First-principles data

| Crystal | Symmetry | System | Functional | Remark | Result | experimental value |
|---|---|---|---|---|---|---|
| ScZr2Au3Al3 | Amm2 | - | PET-MAD-S 1.6 (machine-learned potential) | - | bulk modulus 125 GPa | - |
| Ba2LaTaO6 | C2/m | (001) surface, ending in half a plane of La over O | DFT-r2SCAN | - | onset of empty surface states below the bulk CB edge 1.72 eV; mean in-plane tensile surface stress 0.7 N/m | - |
| ZnMg5Te6 | P-31m, trigonal | -1% [0001] uniaxial strain | DFT-PBEsol | - | atomic volume 25.2 Å³ per atom | - |
| Na2SiSeO6 | R3, rhombohedral | lattice parameters set to Na2SiTeO6 values | HSE06+BSE | - | binding energy of the lowest zero-momentum exciton 1.670 eV; lowest optically allowed excitonic transition energy 3.367 eV | - |
| Pt8La2P | Amm2, orthorhombic | - | PET-OMAD-S (machine-learned potential) | - | Voigt–Reuss–Hill shear modulus 54.27 GPa; E_VRH 146.9 GPa; Poisson's ratio (Voigt–Reuss–Hill average) 0.354; longitudinal sound velocity vl (polycrystalline) 3.948 km s⁻¹; transverse elastic wave velocity in the polycrystal 1.877 km s⁻¹; elastic Debye temperature θD 238.4 K | - |
| Ag2AsS3 | Imm2, orthorhombic | - | DFT-HSE06 | doubtful: it relaxed to a cell whose proportions differ from the given one's by over 8% | atomic volume 23.1 Å³ per atom | - |
| GaSrB2O6 | R-3, rhombohedral | ε_biax = -1% in the (0001) plane | DFT-r2SCAN | - | unit-cell parameter a 4.808 angstrom; length of lattice vector c 16.87 angstrom; D_calc 4.056 g/cm^3; average nearest-neighbor distance ⟨dNN⟩ 1.541 angstrom; min. Ga–1NN distance 1.969 angstrom; d_max from Ga to its first coordination shell 1.969 angstrom | - |
| SnFeAg2S4 | I-4, tetragonal | (1 0 0) facet | DFT-r2SCAN | - | surface ionization potential 5.83 eV | - |
| InCoRbCl6 | C2, monoclinic | - | r²SCAN+U+rVV10 shifted to the HSE06 gap | - | refractive index in the long-wavelength limit 1.70; high-frequency dielectric constant ε∞ 2.89; refractive index n (λ = 589 nm) 1.73; long-wavelength Δn 0.019; birefringence (λ = 589 nm) 0.022; Abbe number Vd 37 | - |
| amorphous In-Ge-O (cation ratio In:Ge = 95:5) | - | - | r²SCAN with HSE06's shift | a learned potential made the glass | n(633 nm) 2.150 | - |
| C5H4NI | Fdd2, orthorhombic | - | r²SCAN+rVV10 | - | formation energy from the elements 0.08 eV/atom | - |
| Ga2CuY8 | C2/m, monoclinic | - | DFT-r2SCAN | - | bulk modulus 51 GPa | - |
| Sn4Ni3 | C2/m, monoclinic | - | DFT-r2SCAN | - | formation energy from the elements -0.17 eV/atom | formation enthalpy -168 kJ/mol (solution calorimetry in liquid tin) |
| RhSi | P21/c | - | DFT-r2SCAN | - | Rh–Si nearest-neighbor distance 2.40 angstrom | - |
| C10H12Br10S8 | P-1, triclinic | - | r²SCAN+rVV10 | - | C44 4.0 GPa; C55 6.3 GPa; C66 9.2 GPa; C14 1.1 GPa; C15 -0.5 GPa; C16 -7.0 GPa | - |
| Ba2PdGe | Amm2 | - | DFT-r2SCAN | - | interband ε2 at 0.5 eV 18; interband ε2 at 0.75 eV 12; interband ε2 at 1 eV 17; interband ε2 at 1.25 eV 14; interband ε2 at 1.5 eV 14; interband ε2 at 2 eV 12 | - |
| ZnPt4La | F-43m, cubic | - | HISS | - | computed VBM–CBM gap 0.00 eV | - |
| MgMnS2 | R3m | - | DFT-r2SCAN | - | mh* (ab plane) 2.3 m_e; mh* along c 1.3 m_e | - |
| ZnRh6Ni2 | C2/c, monoclinic | - | DFT-r2SCAN | - | formation energy from the elements -0.04 eV/atom | - |
| Lu2Sc3AgSe8 | R3m | - | DFT-r2SCAN | - | conduction-band effective mass 0.59 m_e | - |
| wurtzite GeSi | P63mc | (0001) surface | DFT-r2SCAN | may be polar | γ_surf 1.60 J m⁻² | - |
| AuNa3O | Pm-3m, cubic | - | DFT-r2SCAN | - | Na–O nearest-neighbor distance 2.27 angstrom; Na–Au nearest-neighbor distance 3.21 angstrom | - |
| AlIrNiTa | F-43m, cubic | - | DFT-r2SCAN | - | average spin moment ms per Ni site including the moments it induces 0.90 μ_B | - |
| CsK3Tl2Br6 | C2/m | - | r²SCAN+rVV10 | - | conduction-band effective mass 0.72 m_e | - |